Formula & Symmetry & Case & Method & Remark & Result & measured \\
\hline
CuV2O6 & P-1 & - & rMS-RPBEl & - & maximum site-projected spin moment 0.646 μ_B & ordered moment 0.7 μB (triclinic, for Cu, 0 K, powder neutron diffraction with NMR extrapolation) \\
NiO$_{3}$Sc & #62 & ferromagnetically ordered & TASK & - & maximum site-projected spin moment 0.904 μ_B & - \\
MoO$_{3}$Y & #62 & uniaxially strained by +2.4% along [001] & r²SCAN & not the ground state & maximum site-projected spin moment 1.925 μ_B; strain energy 3.326 meV atom⁻¹; uniaxial stress (tension positive) 3.673 GPa & - \\
As$_{2}$CuU & #129 & +1.5% (001) biaxial strain, out-of-plane dimension fixed & GGA-PBEsol & doubtful: differences from other cells or methods may come from unequal k-meshes, smearings or other settings & maximum site-projected spin moment 1.905 μ_B & - \\
Br$_{6}$IrK$_{2}$ & #12 & - & HSE06 & - & maximum site-projected spin moment 0.676 μ_B & - \\
AlMnYS₄ & Imma & - & HSE06 & not the ground state & maximum site-projected spin moment 4.519 μ_B & - \\
Cl$_{2}$F$_{2}$V & #13 & - & MS1 & - & maximum site-projected spin moment 0.991 μ_B & - \\
Cu2CoSiS4 & I-42m & - & HSE06 & not the ground state & maximum site-projected spin moment 2.583 μ_B & - \\
L12-ordered Fe$_{3}$Pt & - & - & r2SCAN+SOC & - & maximum site-projected spin moment 3.054 μ_B; highest atom-resolved orbital moment m$_{L}$ in absolute value 0.087 μ_B & ordered moment 2.7 μB (Cu3Au type, for Fe, 4.2 K, atomically ordered) \\
LiO$_{6}$RuY$_{2}$ & #14 & - & r²SCAN & not the ground state; doubtful: differences from other cells or methods may come from unequal k-meshes, smearings or other settings & maximum site-projected spin moment 1.760 μ_B & - \\
MoVTe4 & P-3m1 & - & LDA & doubtful: the moment doesn't fit the electron count, so bands are partly filled on this k-mesh & maximum site-projected spin moment 1.213 μ_B & - \\
H$_{2}$Mn$_{2}$O$_{3}$ & #164 & - & r2SCAN+rVV10 & not the ground state & maximum site-projected spin moment 4.548 μ_B & - \\
cubic perovskite SrFeO3 & Pm-3m & - & HISS & - & maximum site-projected spin moment 3.703 μ_B & ordered moment 2.96 μB (for Fe, at 2 K, by neutron diffraction, on a single crystal) \\
Cl$_{6}$NaTi$_{2}$ & #162 & - & LDA & - & maximum site-projected spin moment 1.111 μ_B & - \\
Ba2NiF6 & - & (0001) film, about 9 Å thick (on the ordered crystal's own axes), with Ca for the outermost Ba & rVV10 & - & maximum site-projected spin moment 1.650 μ_B & - \\
BiMn$_{2}$Na$_{3}$O$_{6}$ & #12 & under 10 GPa & r²SCAN & - & maximum site-projected spin moment 3.623 μ_B & - \\
1T-Li$_{2}$NiO$_{2}$ & - & - & LDA+U+SOC & - & maximum site-projected spin moment 1.677 μ_B; highest atom-resolved orbital moment m$_{L}$ in absolute value 0.222 μ_B & - \\
BrH$_{4}$P & #129 & neutral interstitial H ($\mathrm{H_{i}}$), 48-atom host supercell & HSE06+D3(BJ) & doubtful: differences from other cells or methods may come from unequal k-meshes, smearings or other settings & maximum site-projected spin moment 0.311 μ_B & - \\
Ag2MnSiS4 & I-42m & spins up-up-down & HSE06 & - & maximum site-projected spin moment 4.255 μ_B; energy difference ΔE with respect to the FM-initialised solution -2.785 meV per Mn atom & - \\
F$_{6}$FeY & #225 & (001) surface plane, 8.2-Å-thick slab & HISS & - & maximum site-projected spin moment 4.169 μ_B & - \\
NiBaS₂O₈ & R3̄ & - & r²SCAN & - & maximum site-projected spin moment 1.739 μ_B; median optical transition energy 12.47 eV & - \\
CeIrSi3 & I4mm & - & LDA (VWN) & doubtful & maximum site-projected spin moment 0.160 μ_B & - \\
Cl$_{4}$FePd & #82 & uudd state & sX-LDA & - & maximum site-projected spin moment 4.350 μ_B & - \\
CaFeOTe & #11 & (001) plane strained biaxially by +2% & GGA-PBEsol & - & maximum site-projected spin moment 3.135 μ_B; strain energy 5.716 meV atom⁻¹; mean biaxial stress (tension positive) 2.353 GPa & - \\
K$_{2}$MnS$_{2}$ & #72 & - & LAK & - & maximum site-projected spin moment 4.366 μ_B & ordered moment 2.279 μB (orthorhombic K2MnS2 type, single crystal, for Mn, 4 K, single-crystal neutron diffraction) \\